Within DFT (r2SCAN), CaY2In (P4/mmm) is found to have an absorption cross section per unit volume of a small sphere in water from 400 to 700 nm of 26 μm²/μm³ and an absorption cross section per unit volume of a small sphere in water from 700 to 1350 nm of 5.3 μm²/μm³. Ag vacancy in Ag2ZnSiSe4 (I-4) (site 2c at 0 0.5 0.25) was studied in hybrid DFT (HSE06), where its (0/-) CTL above the VBM equals 0.09 eV and its (0/-) CTL below the CBM equals 1.88 eV. Ba2CaInTe5 (Cmc2_1) was studied in r2SCAN+rVV10, where its DOS(E_F) equals 0.53 per eV per atom. Within hybrid DFT (HSE06), rock-salt TaC (Fm-3m) is found to have a volume of 11.0 A^3/atom. Measurements on it find a volume of 11.04 Å³/atom (diffraction).